| Compound | Symmetry | Case | Theory | Remark | Result | experimental value |
|---|---|---|---|---|---|---|
| Ca3MnN3(010) surface | Cmcm | Ca termination above 2 Ca | r2SCAN | The ionisation energy lies outside the usual range, so it may be wrong | outward displacement of the outermost Ca atoms relative to the slab centre 0.12 Å | - |
| Y6SnGe2Se3 | C2/m | - | HSE06 | - | calculated band gap 0.00 eV | - |
| C8H8Br4 | P21/c | +1.5% (001) biaxial strain | HSE06+D3 | - | lattice constant a 6.758 Å; cell parameter along the b axis 12.79 Å; unit cell dimension c 8.485 Å; density 2.493 g/cm³; mean nearest-neighbour distance 1.298 Å; shortest H–neighbor distance in the first coordination shell 1.088 Å | C8H8Br4 (P21/c): a = 6.603 Å (173 K, X-ray diffraction, on the paper's own axes) |
| ilmenite CdTiO3 | R-3 | T = 600 K | r2SCAN | - | 50% thermal conductivity accumulation frequency at 100 nm grain size 66 cm-1; 90% thermal conductivity accumulation frequency at 100 nm grain size 309 cm-1 | - |
| La3Sb2Se | P-3m1 | - | r2SCAN+rVV10 | - | distance between the nearest lanthanum and selenium atoms 3.14 Å; distance between the nearest lanthanum and antimony atoms 3.20 Å | - |
| CaAg2ZnIn | Imm2 | - | r2SCAN | - | hyperbolic spectral bandwidth Δ(ħω) 0.00 eV; average interband ε₂ between 800 and 2500 nm 32 | - |
| Ca2SnN2 | C2/m | - | PBEsol | - | density 4.598 g/cm³; mean nearest-neighbour distance 2.261 Å; lattice constant a 10.64 Å; cell parameter along the b axis 4.946 Å; unit cell dimension c 6.672 Å; lattice angle β of the conventional cell 111.0 deg | - |
| BaPtP | P21/c | - | r2SCAN+rVV10 | - | second-order elastic constant C46 -23.6 GPa | - |
| SrIr2In2 | I4/mmm | - | PBEsol+SOC | - | ωp 3.9 eV; rms Fermi velocity 0.55 ×10⁶ m/s; spin-summed density of states at the Fermi energy 0.42 per eV per atom; EPC constant λ 0.30; electron–phonon transport coupling constant λtr 0.29; phonon energy at which the cumulative transport electron-phonon coupling reaches half its total 8.2 meV | - |
| Rh4Pd5Si4 | I4/m | - | r2SCAN | - | unscreened intraband plasma energy 3.37 eV; smallest principal Drude plasma energy ħω_p 3.18 eV; energy of the lowest plasmon mode 18.84 eV; plasmonic figure of merit −ε′/ε″ at 633 nm 0.13; solar absorptance of an opaque sample 40 %; visible light transmittance of a 10 nm film 26 % | - |
| Mg3CoO4 | Cmmm | - | r2SCAN+U | - | incompressibility 173 GPa | - |
| GaSc3N4 | Imm2 | - | r2SCAN | - | volume per atom 12.9 Å3/atom | - |
| Cu16CoMo7O32 | P1 | - | r2SCAN | the magnetic order is undecided | largest atomic magnetic moment 2.66 Bohr magnetons; magnetization 0.00 T; energy of the lowest non-ferromagnetic order relative to the ferromagnetic state 0.0 meV per magnetic atom | - |
| C14H17NO3 | Cc | - | r2SCAN+rVV10 shifted to the HSE06 gap | - | n(0) 1.74; optical dielectric constant 3.01; refractive index at 589 nm 1.78; long-wavelength Δn 0.218; Δn(589 nm) 0.249; reciprocal dispersive power 19 | - |
| Nb2O2IBr3 | P1 | +2% uniaxial strain along [010] | HSE06+D3(BJ) | - | frequency of the lowest Γ-point optical mode (negative values denote imaginary frequencies) 65.80 cm-1 | - |
| CdAlIO6 | P-31c | - | r2SCAN | - | ω_max 786 cm-1; ⟨ωph⟩ 419 cm-1; Debye characteristic temperature from the first moment of the phonon spectrum 803 K; largest gap in the phonon spectrum 17 cm-1; ZPVE 77.8 meV atom⁻¹; cv at 298 K 0.435 J g⁻¹ K⁻¹ | - |
| 1T-ZrS2 | - | Al atom occupying a Zr lattice site | DD-RSH-CAM | - | (1−/1+) defect level above the top of the valence band 0.49 eV; (1−/1+) defect level below the bottom of the conduction band 1.40 eV | - |
| Ge27Te36Se27S10 glass | - | - | r2SCAN with HSE06's shift | a learned potential made the glass; this method failed a lab check: Tauc gap, between like materials | calculated Tauc gap 0.899 eV | - |
| K3PS4 | Pnma | - | r2SCAN+rVV10 and r2SCAN | - | Fröhlich coupling constant α for holes 4.73; polaron binding energy Ep (holes) 124 meV; m_pol (holes) 5.8 m_e; mean polar LO phonon energy 24 meV | - |
| Zr2AuC(001) surface | Cmcm | 9.3-Å-thick slab | HSE06 | doubtful: it includes the strain energy of another functional's geometry | surface energy per unit area 1.71 J m-2 | - |
| Gd2Hf2O7 | Fd-3m | - | r2SCAN | - | incompressibility 182 GPa | - |
| tetragonal PdO | P42/mmc | - | r2SCAN | - | Voigt–Reuss–Hill shear modulus 36.55 GPa; isotropic Young's modulus in the Voigt–Reuss–Hill (VRH) scheme 102.8 GPa; elastic constant C11 247.8 GPa; elastic constant C12 99.27 GPa; elastic constant C13 163.3 GPa; elastic constant C33 353.2 GPa | - |
| CsKC8 | P-3m1 | - | r2SCAN+rVV10 | - | net magnetic moment μ 0.00 μB per atom | - |
| RbLiCrO4 | P31c | - | r2SCAN | - | B/G ratio 2.20; longitudinal wave velocity 4.16 km s⁻¹; sound velocity vT (shear mode) 2.22 km s⁻¹; mean sound speed 2.48 km s⁻¹; Debye temperature TD 291 K; minimum phonon thermal conductivity 0.74 W/mK | - |
| La3YGe2C | Immm | - | r2SCAN | - | G 38.9 GPa; Young modulus 97.2 GPa; Poisson's coefficient ν 0.25; density 5.71 g/cm³; K 64.0 GPa; elastic anisotropy index Aᵁ 0.39 | - |
| Ba3ZnSb2O9 | P-3m1 | - | r2SCAN | - | second-order elastic constant C11 259 GPa; second-order elastic constant C12 85.1 GPa; second-order elastic constant C13 72.8 GPa; second-order elastic constant C33 278 GPa; second-order elastic constant C44 64.8 GPa; second-order elastic constant C14 20.7 GPa | - |
| CeAg3Br2Cl6 | C2/m | - | r2SCAN+rVV10 | - | EF-referenced center of mass of the occupied Br 4p partial DOS -2.12 eV; electron occupation of the 3p subshell per chlorine atom 5.4; EF-referenced center of mass of the occupied Cl 3p partial DOS -2.88 eV | - |
| Sc2TaC3 | C2/m | - | r2SCAN | - | optical absorption per unit volume of a small spherical particle in water between 400 and 700 nm 21 μm²/μm³; optical absorption per unit volume of a small spherical particle in water between 700 and 1350 nm 8.7 μm²/μm³ | - |
| double perovskite Ba2TmRuO6 | - | T = 600 K | r2SCAN | - | median mean free path of heat carriers 11 nm; v_median of heat-carrying phonons 2.8 km s⁻¹; median phonon scattering time for heat-carrying modes 4.8 ps | - |
| Fe4Rh | I4/mmm | - | r2SCAN | - | unscreened intraband plasma energy 5.64 eV; smallest principal Drude plasma energy ħω_p 5.58 eV; energy of the lowest plasmon mode 8.87 eV; solar absorptance of an opaque sample 39 %; visible light transmittance of a 10 nm film 19 %; hyperbolic spectral bandwidth Δ(ħω) 0.00 eV | - |
| tetragonal SnO2(110) with a hexagonal ZnO(10-10) overlayer | - | - | r2SCAN+rVV10 | - | interfacial work of separation 1.40 J m-2; smallest cross-interface atomic separation 1.87 Å; potential step due to the interface dipole -1.29 eV | - |
| hexagonal Pd2Si | - | - | Meep, on r2SCAN | - | WGP ER (λ = 365 nm) 25.7 dB; optical transmission through the wire-grid polarizer (WGP) at 365 nm 66 % | - |